First-principles data

[PBEsol] In2Ga2AlAs5 [I-4m2]: single-crystal elastic constant C33 = 94.91 GPa, single-crystal elastic constant C44 = 43.96 GPa, polycrystalline Poisson's ratio ν (Hill average) = 0.272, estimated Vickers hardness (empirical correlation) = 5.183 GPa, polycrystalline longitudinal sound velocity = 4.604 km/s, transverse wave speed cT in a polycrystalline solid = 2.578 km/s
[SCAN] CsCl-type LaAg [Pm-3m]: single-crystal elastic constant C33 = 83.3 GPa, single-crystal elastic constant C44 = 23.0 GPa, single-crystal elastic constant C66 = 23.0 GPa [experimental value: C44 = 20.9 GPa (270 K, elastic constant measurement)]
[PBEsol] Ga3Ni2Sr [P6/mmm, #191]: single-crystal elastic constant C33 = 166.0 GPa, single-crystal elastic constant C44 = 58.68 GPa, direction-averaged Drude plasma frequency = 5.321 eV, in-plane Drude plasma frequency = 4.935 eV, unscreened plasma frequency along c = 6.019 eV, orientation-averaged ρλ product = 9.460 10⁻¹⁶ Ω m²
[revPBE] Li (lithium) [Im-3m, #229]: single-crystal elastic constant C33 = 14.2 GPa, single-crystal elastic constant C44 = 11.0 GPa, single-crystal elastic constant C66 = 11.0 GPa [experimental value: C44 = 8.8 GPa (bcc, 298 K)]
[r²SCAN] andradite garnet Fe2Ca3Si3O12: single-crystal elastic constant C33 = 283 GPa, single-crystal elastic constant C44 = 82.1 GPa, single-crystal elastic constant C66 = 82.1 GPa [experimental value: C44 = 85 GPa (andradite, garnet, single crystal, 298 K, 96 mol% andradite)]
[LAK] natalyite (VNaSi2O6): single-crystal elastic constant C33 = 299 GPa, single-crystal elastic constant C44 = 71.6 GPa, single-crystal elastic constant C66 = 102 GPa
[PBEsol] Ti2ZrHfN4 [I4/mmm, #139]: single-crystal elastic constant C33 = 626.0 GPa, single-crystal elastic constant C44 = 141.6 GPa, polycrystalline Poisson's ratio ν (Hill average) = 0.236, polycrystalline longitudinal sound velocity = 7.944 km/s, transverse wave speed cT in a polycrystalline solid = 4.669 km/s, Debye temperature ΘD from the average sound velocity = 701.7 K
[PBEsol] B2PN [P-4m2]: single-crystal elastic constant C33 = 504.8 GPa, single-crystal elastic constant C44 = 248.0 GPa, polycrystalline Poisson's ratio ν (Hill average) = 0.146, estimated Vickers hardness (empirical correlation) = 32.39 GPa, polycrystalline longitudinal sound velocity = 12.70 km/s, transverse wave speed cT in a polycrystalline solid = 8.172 km/s
[r²SCAN] AlB2-type hafnium diboride: single-crystal elastic constant C33 = 457 GPa, single-crystal elastic constant C44 = 269 GPa, single-crystal elastic constant C66 = 278 GPa
[PBEsol] Rb4SSe [P4/mmm]: single-crystal elastic constant C33 = 29.35 GPa, single-crystal elastic constant C44 = 6.46 GPa, polycrystalline Poisson's ratio ν (Hill average) = 0.302, polycrystalline longitudinal sound velocity = 2.905 km/s, transverse wave speed cT in a polycrystalline solid = 1.546 km/s, Debye temperature ΘD from the average sound velocity = 150.6 K
[BLYP] In2Au [Fm-3m, #225]: single-crystal elastic constant C33 = 48.3 GPa, single-crystal elastic constant C44 = 11.6 GPa, single-crystal elastic constant C66 = 11.6 GPa
[HSE06] Zn4Pt3 [R-3m, #166]: single-crystal elastic constant C33 = 194.2 GPa, single-crystal elastic constant C44 = 20.13 GPa, polycrystalline Poisson's ratio ν (Hill average) = 0.388, polycrystalline longitudinal sound velocity = 3.826 km/s, transverse wave speed cT in a polycrystalline solid = 1.635 km/s, Debye temperature ΘD from the average sound velocity = 220.3 K
[PBE0-1/3] SnSrSO6 [P312, #149]: single-crystal elastic constant C33 = 140.2 GPa, single-crystal elastic constant C44 = 44.26 GPa, polycrystalline Poisson's ratio ν (Hill average) = 0.296, polycrystalline longitudinal sound velocity = 6.396 km/s, transverse wave speed cT in a polycrystalline solid = 3.444 km/s, Debye temperature ΘD from the average sound velocity = 491.9 K
[PBEsol] Pd8Hf [I4/mmm, #139]: single-crystal elastic constant C33 = 252.1 GPa, single-crystal elastic constant C44 = 101.9 GPa, polycrystalline Poisson's ratio ν (Hill average) = 0.343, polycrystalline longitudinal sound velocity = 4.819 km/s, transverse wave speed cT in a polycrystalline solid = 2.354 km/s, Debye temperature ΘD from the average sound velocity = 319.4 K
[PBEsol] Al5Ti4Ir [P4/mmm, #123]: single-crystal elastic constant C33 = 173.9 GPa, single-crystal elastic constant C44 = 119.7 GPa, polycrystalline Poisson's ratio ν (Hill average) = 0.249, polycrystalline longitudinal sound velocity = 6.573 km/s, transverse wave speed cT in a polycrystalline solid = 3.802 km/s, Debye temperature ΘD from the average sound velocity = 504.7 K
[PBEsol] AgRuSc2C [P4/mmm, #123]: single-crystal elastic constant C33 = 440.4 GPa, single-crystal elastic constant C44 = 52.09 GPa, direction-averaged Drude plasma frequency = 3.906 eV, in-plane Drude plasma frequency = 3.571 eV, unscreened plasma frequency along c = 4.503 eV, orientation-averaged ρλ product = 13.46 10⁻¹⁶ Ω m²
[r²SCAN] Co6HfGe4 [P-6m2]: single-crystal elastic constant C33 = 305.1 GPa, single-crystal elastic constant C44 = 107.4 GPa, polycrystalline Poisson's ratio ν (Hill average) = 0.310, polycrystalline longitudinal sound velocity = 5.734 km/s, transverse wave speed cT in a polycrystalline solid = 3.008 km/s, Debye temperature ΘD from the average sound velocity = 430.6 K
[PBEsol] LaAuIn5 [P4/mmm]: single-crystal elastic constant C33 = 99.37 GPa, single-crystal elastic constant C44 = 21.32 GPa, polycrystalline Poisson's ratio ν (Hill average) = 0.322, polycrystalline longitudinal sound velocity = 3.384 km/s, transverse wave speed cT in a polycrystalline solid = 1.733 km/s, Debye temperature ΘD from the average sound velocity = 198.2 K
[RPBE] aluminate sodalite WAl6Ca4O16 [I-43m, #217]: single-crystal elastic constant C33 = 103 GPa, single-crystal elastic constant C44 = 51.0 GPa, single-crystal elastic constant C66 = 51.0 GPa
[rev-vdW-DF2] Sn2SSe2Te [P3m1, #156]: single-crystal elastic constant C33 = 33.92 GPa, single-crystal elastic constant C44 = 12.22 GPa, polycrystalline Poisson's ratio ν (Hill average) = 0.308
[PBEsol] BiCsTe2 [R3m, #160]: single-crystal elastic constant C33 = 48.64 GPa, single-crystal elastic constant C44 = 16.89 GPa, polycrystalline Poisson's ratio ν (Hill average) = 0.281, polycrystalline longitudinal sound velocity = 2.689 km/s, transverse wave speed cT in a polycrystalline solid = 1.483 km/s, Debye temperature ΘD from the average sound velocity = 144.3 K
[PBEsol] AlPd6Y [P4/mmm, #123]: single-crystal elastic constant C33 = 208.3 GPa, single-crystal elastic constant C44 = 84.93 GPa, polycrystalline Poisson's ratio ν (Hill average) = 0.348, polycrystalline longitudinal sound velocity = 4.852 km/s, transverse wave speed cT in a polycrystalline solid = 2.341 km/s, Debye temperature ΘD from the average sound velocity = 314.2 K
[PBEsol] Al3Ag2Sc [P6/mmm, #191]: single-crystal elastic constant C33 = 210.5 GPa, single-crystal elastic constant C44 = 56.56 GPa, polycrystalline Poisson's ratio ν (Hill average) = 0.252, polycrystalline longitudinal sound velocity = 5.798 km/s, transverse wave speed cT in a polycrystalline solid = 3.340 km/s, Debye temperature ΘD from the average sound velocity = 424.5 K
[LAK] Be3Al2Si6O18 (beryllium aluminum silicate) [P6/mcc, #192]: single-crystal elastic constant C33 = 294 GPa, single-crystal elastic constant C44 = 67.7 GPa, single-crystal elastic constant C66 = 92.5 GPa [experimental value: C33 = 277.6 GPa (beryl, single crystal, 298 K), C44 = 65 GPa (beryl, single crystal, 298 K), C66 = 86.6 GPa (beryl, single crystal, bending and twisting rods)]
[vdW-DF3-opt2] Eu (europium) [Im-3m, #229]: single-crystal elastic constant C33 = 21.0 GPa, single-crystal elastic constant C44 = 19.6 GPa, single-crystal elastic constant C66 = 19.6 GPa
[r2SCAN+D4] LiYF4 [I41/a]: single-crystal elastic constant C33 = 174 GPa, single-crystal elastic constant C44 = 41.1 GPa, single-crystal elastic constant C66 = 23.4 GPa [experimental value: C33 = 156 GPa (ultrasonic), C44 = 40.9 GPa (tetragonal, single crystal, 298 K), C66 = 17.7 GPa (tetragonal, single crystal, 298 K)]
[HSE06] La4Pd2Zn2BC [I4/mmm]: single-crystal elastic constant C33 = 183.7 GPa, single-crystal elastic constant C44 = 22.69 GPa, polycrystalline Poisson's ratio ν (Hill average) = 0.312, polycrystalline longitudinal sound velocity = 4.143 km/s, transverse wave speed cT in a polycrystalline solid = 2.166 km/s, Debye temperature ΘD from the average sound velocity = 252.3 K
[revPBE] chalcopyrite zinc germanium arsenide: single-crystal elastic constant C33 = 88.1 GPa, single-crystal elastic constant C44 = 46.5 GPa, single-crystal elastic constant C66 = 45.3 GPa
[HSEsol] La2Zr2O7 [Fd-3m]: single-crystal elastic constant C33 = 299 GPa, single-crystal elastic constant C44 = 100 GPa, single-crystal elastic constant C66 = 100 GPa
[r2SCAN0] villiaumite (sodium fluoride): single-crystal elastic constant C33 = 124 GPa, single-crystal elastic constant C44 = 30.1 GPa, single-crystal elastic constant C66 = 30.1 GPa [experimental value: C44 = 28.1 GPa (295 K)]
[LAK] gadolinium aluminate perovskite [Pnma, #62]: single-crystal elastic constant C33 = 393 GPa, single-crystal elastic constant C44 = 148 GPa, single-crystal elastic constant C66 = 160 GPa
[r²SCAN] Sn2Si5C [I-4, #82]: single-crystal elastic constant C33 = 150.9 GPa, single-crystal elastic constant C44 = 81.80 GPa, polycrystalline Poisson's ratio ν (Hill average) = 0.221, polycrystalline longitudinal sound velocity = 6.688 km/s, transverse wave speed cT in a polycrystalline solid = 4.000 km/s, Debye temperature ΘD from the average sound velocity = 486.7 K